DFT results

crystal	space group	system	functional	remark	result	lab value
Hf3N8NbSc4	R-3m, no. 166	-	r2SCAN	-	K_0 249 GPa	-
LiBe3Al4B4	P-43m	spin-orbit: if heavy	r2SCAN with the coupling to phonons	-	γ (r2SCAN, with SOC correction if any) 5.06 mJ/(mol K²)	-
BaO5PdY2	P4/mbm, no. 127	-	r2SCAN	-	Pugh ratio (K/G) 2.11; longitudinal speed of sound 5.98 km/s; transverse elastic wave velocity v_t 3.22 km/s; average sound velocity 3.60 km/s; Debye temperature 446 K; minimum lattice thermal conductivity 1.2 W m⁻¹ K⁻¹	-
AlNb3V8	P3m1, no. 156	tantalum-on-vanadium substitution (site 2 of 4), substitution level 1/24	r2SCAN	-	a 5.026 Å; cell parameter along the c axis 8.222 Å; mean distance between the dopant and its 6 nearest neighbours 2.596 Å; ΔV/V (per-atom volumes) 0.988 %	-
Rb3S8Sc3Ti	R-3m, no. 166	-	r2SCAN+rVV10	-	V_zz(Rb) -9.00 ×10²¹ V/m²; asymmetry parameter η of the Rb EFG tensor 0.44; Rb NQCC (absolute value) 29.0 MHz; max. NQR freq. (Rb) 15.0 MHz; V_zz(Sc) -0.68 ×10²¹ V/m²; asymmetry parameter η of the Sc EFG tensor 0.94	-
MgCu2-type Fe2Y	-	-	r2SCAN	-	formation enthalpy 0.04 eV atom⁻¹	-
CoSe2	C2/m	at 3 GPa	HISS	-	volume per atom 16.4 Å3/atom	CoSe2 (Pa-3) at ambient pressure: volume = 16.76 Å³/atom (diffraction)
Hf2N3Sc	P-3m1, no. 164	-	HSE06	-	electronic density of states near the Fermi level (within about 0.2 eV) 0.205 states/eV per atom	-
AsBa2InSb	P21/m, no. 11	-	r2SCAN+rVV10	-	volume per atom 36.4 Å3/atom	-
InPdZr6	Pm-3, no. 200	-	PET-MAD-S 1.6 (machine-learned potential)	without LO-TO splitting	highest phonon wavenumber at q = 0 (without LO–TO splitting) 205 cm-1	-
τ-boride B6Ni21Ta2	-	-	r2SCAN	-	averaged Ta self-IFC 185 N/m; averaged Ni self-IFC 188 N/m; averaged B self-IFC 170 N/m	-
Al5Ga2P6As	R3m	-	SevenNet-l3i5 (machine-learned potential)	without LO-TO splitting	highest phonon wavenumber at q = 0 (without LO–TO splitting) 420 cm-1	-